We ran r2SCAN with HSE06's shift on a-Ge23Se68Te9 (remark: a learned potential made the glass; this method failed a lab check: Tauc gap, between like materials) and found that its computed Tauc gap is 1.578 eV. Experiment gives Li2Mo4O13 (P21) a volume of 13.11 Å³/atom (153 K, diffraction). We ran r2SCAN+U on Li2Mo4O13 in P-1 and found that its volume is 13.2 Å³/atom. When rhombohedral Mg2ScAl3O8 in No. 166 is calculated with LDA (remark: doubtful: it includes the strain energy of another functional's geometry), the energy of mixing from MgAl2O4 and MgSc2O4 in the Fd-3m structure is 35.19 meV/atom. We ran r2SCAN with HSE06 band edges on a copper dopant on a magnesium site in wurtzite-derived Mg2PN3 and found that its transition level above valence band (+1/0) is 0.44 eV, its transition level below conduction band (+1/0) is 4.63 eV, its transition level above valence band (0/-1) is 1.79 eV and its transition level below conduction band (0/-1) is 3.27 eV.